DFT results

PET-OMAD-S (machine-learned potential) predicts that cadmium selenide (CdSe) (No. 194) has a lowest optical phonon at the zone centre (negative if imaginary) of 63.13 cm⁻¹, a mean linear thermal expansion coefficient at 300 K of 19.26 10⁻⁶/K, a thermal expansion coefficient across the c axis at 300 K of 11.32 10⁻⁶/K, a thermal expansion coefficient along the c axis at 300 K of 35.14 10⁻⁶/K, a mean Grüneisen parameter at 300 K of 2.223 and a heat capacity at constant pressure at 300 K of 50.68 J/(mol K). As measured, CdSe (P63mc) has a linear thermal expansion coefficient of 3.8 10⁻⁶/K (300 K), a linear thermal expansion coefficient of 2.76 10⁻⁶/K (along c, 300 K, handbook value) and a heat capacity of 48.8 J/(mol K) (300 K). As measured, CdSe (wurtzite, P63mc) has a linear thermal expansion coefficient of 3.7 10⁻⁶/K (in the basal plane, 300 K).
a learned potential, harmonic, at constant volume, on a structure that the potential relaxed and DFT didn't gives LiAuTe (No. 216) (element: Te) a harmonic heat capacity at 298 K by a learned potential of 71.1 J/(mol K).
PBEsol, harmonic predicts that Tm2MgGe2 (No. 127) has a vibrational entropy at 298 K by PBEsol of 178.5 J/(mol K), a lowest phonon among the waves that double the cell (negative if imaginary) by PBEsol of 63 cm⁻¹, a highest phonon at Γ without the LO shift by PBEsol of 261 cm⁻¹, a mean phonon frequency by PBEsol of 151 cm⁻¹, a zero-point energy by PBEsol of 28.0 meV per atom and a ratio of the lowest phonon gap's upper edge to its lower (1 if there is no gap) by PBEsol of 1.18.
r²SCAN+rVV10, harmonic, at constant volume predicts that Cs5At4Cl (P4/mmm) (element: Cl) has a harmonic heat capacity at 298 K by r2SCAN of 248 J/(mol K).
a learned potential, quasi-harmonic to first order, at constant pressure, on a structure that the potential relaxed and DFT didn't predicts that Mg4Ir7Sb6 (No. 229) has a heat capacity at constant pressure at 300 K by a learned potential of 410 J/(mol K).
PBEsol gives CdHg3Te4 (P-43m) a mean linear thermal expansion coefficient at 300 K of 5.576 10⁻⁶/K, a mean Grüneisen parameter at 300 K of 0.594, a heat capacity at constant pressure at 300 K of 196.32 J/(mol K) and an entropy at 298.15 K of 413.68 J/(mol K).
PBEsol, quasi-harmonic to first order, at constant pressure gives SrVTcB6 (No. 44) a heat capacity at constant pressure at 300 K by PBEsol of 154.8 J/(mol K).
PBEsol predicts that BAlPSb (No. 156) has an entropy at 298.15 K of 86.88 J/(mol K).
a learned potential, harmonic, on a structure that the potential relaxed and DFT didn't predicts that Y22Al23B18 (No. 164) has a ratio of the lowest phonon gap's upper edge to its lower (1 if there is no gap) by a learned potential of 1, a zero-point energy by a learned potential of 53.8 meV per atom and a vibrational entropy at 298 K by a learned potential of 1462 J/(mol K).
a learned potential, quasi-harmonic to first order, at constant pressure, on a structure that the potential relaxed and DFT didn't predicts that Zr6RuAs2 (No. 189) has a heat capacity at constant pressure at 300 K by a learned potential of 216.0 J/(mol K).
PET-OMAD-S (machine-learned potential) predicts that Zn2STe (No. 160) has a lowest optical phonon at the zone centre (negative if imaginary) of 48.92 cm⁻¹, a mean linear thermal expansion coefficient at 300 K of 9.715 10⁻⁶/K, a thermal expansion coefficient across the c axis at 300 K of 1.618 10⁻⁶/K, a thermal expansion coefficient along the c axis at 300 K of 25.91 10⁻⁶/K, a mean Grüneisen parameter at 300 K of 1.025 and a heat capacity at constant pressure at 300 K of 94.68 J/(mol K).
PBEsol gives PtS (P42/mmc) a lowest optical phonon at the zone centre (negative if imaginary) of 107.3 cm⁻¹, a mean linear thermal expansion coefficient at 300 K of 3.499 10⁻⁶/K, a thermal expansion coefficient across the c axis at 300 K of 2.448 10⁻⁶/K, a thermal expansion coefficient along the c axis at 300 K of 5.600 10⁻⁶/K, a mean Grüneisen parameter at 300 K of 0.744 and a heat capacity at constant pressure at 300 K of 43.18 J/(mol K). In the lab, it shows a heat capacity of 43.4 J/(mol K) (cooperite (B17), 298 K).
PBEsol predicts that Heusler ScCu2In has a lowest optical phonon at the zone centre (negative if imaginary) of 123.5 cm⁻¹, a mean linear thermal expansion coefficient at 300 K of 14.79 10⁻⁶/K, a mean Grüneisen parameter at 300 K of 1.946, a heat capacity at constant pressure at 300 K of 98.68 J/(mol K) and an entropy at 298.15 K of 146.32 J/(mol K).
a learned potential, harmonic, on a structure that the potential relaxed and DFT didn't gives Na2Sn2O3 (No. 1) (element: Na) a ratio of the lowest phonon gap's upper edge to its lower (1 if there is no gap) by a learned potential of 1.12, a zero-point energy by a learned potential of 47.0 meV per atom, a vibrational entropy at 298 K by a learned potential of 199.5 J/(mol K) and a mean frequency of Na's vibrations by a learned potential of 173 cm⁻¹.
PET-OMat, by thermodynamic integration gives LiCaCrF6 (No. 163) a melting point by a universal potential of 955 K, a heat of fusion by a universal potential of 75.6 kJ/mol and a change of volume on melting by a universal potential of 8.8 %.
PBEsol predicts that hafnium nickel tin half-Heusler (HfNiSn) has a lowest optical phonon at the zone centre (negative if imaginary) of 173.0 cm⁻¹, a mean linear thermal expansion coefficient at 300 K of 7.875 10⁻⁶/K, a mean Grüneisen parameter at 300 K of 1.558, a heat capacity at constant pressure at 300 K of 71.46 J/(mol K) and an entropy at 298.15 K of 99.30 J/(mol K).
PET-OMAD-S (machine-learned potential) predicts that NbV2B6 (No. 166) has a mean linear thermal expansion coefficient at 300 K of 5.736 10⁻⁶/K, a mean Grüneisen parameter at 300 K of 1.349, a heat capacity at constant pressure at 300 K of 142.38 J/(mol K) and an entropy at 298.15 K of 109.26 J/(mol K).
PET-OMAD, quasi-harmonic to first order, at constant pressure (on a structure that the potential relaxed and DFT didn't) gives Nb2OsPtSn2 (No. 115) a heat capacity at constant pressure at 300 K by a learned potential of 143.4 J/(mol K).
PBEsol, harmonic, at constant volume predicts that Sr2Ti2O5 (No. 123) has a harmonic heat capacity at 298 K by PBEsol of 183.6 J/(mol K).
PET-OMAD-S (machine-learned potential) predicts that bcc niobium (Nb) (at p = 1.5 GPa) has a mean linear thermal expansion coefficient at 300 K of 8.282 10⁻⁶/K, a mean Grüneisen parameter at 300 K of 1.651, a heat capacity at constant pressure at 300 K of 24.27 J/(mol K) and an entropy at 298.15 K of 36.94 J/(mol K). Experiment gives Nb (Im-3m) at ambient pressure a Grüneisen parameter of 1.59 (298 K, ultrasonic bulk modulus with handbook expansion and heat capacity) and a heat capacity of 24.9 J/(mol K). Experiment gives Nb (bcc, Im-3m) at ambient pressure a linear thermal expansion coefficient of 7.07 10⁻⁶/K and a standard entropy of 36.4 J/(mol K) (298.15 K).
PBEsol predicts that cadmium dolomite (CdMgC2O6) has a lowest optical phonon at the zone centre (negative if imaginary) of 132.2 cm⁻¹, a mean linear thermal expansion coefficient at 300 K of 10.08 10⁻⁶/K, a mean Grüneisen parameter at 300 K of 1.227, a heat capacity at constant pressure at 300 K of 158.4 J/(mol K) and an entropy at 298.15 K of 161.9 J/(mol K).
PBEsol, quasi-harmonic to first order, at constant pressure, with the electrons' part, if any gives LuMoC2 (No. 62) a heat capacity at constant pressure at 300 K by PBEsol of 77.2 J/(mol K).
r²SCAN, harmonic, at constant volume gives Na2LiSn (No. 216) a harmonic heat capacity at 298 K by r2SCAN of 95.2 J/(mol K).
PET-MAD, anharmonic (SCPH), on a structure that the potential relaxed and DFT didn't predicts that Mg2AgSbTe (No. 156) (temperature: 600) has a vibrational free energy at 600 K by SCPH in a learned potential of -219.2 meV per atom, a vibrational entropy at 600 K by SCPH in a learned potential of 297.5 J/(mol K) and a temperature from which it is stable by SCPH in a learned potential of 830 K.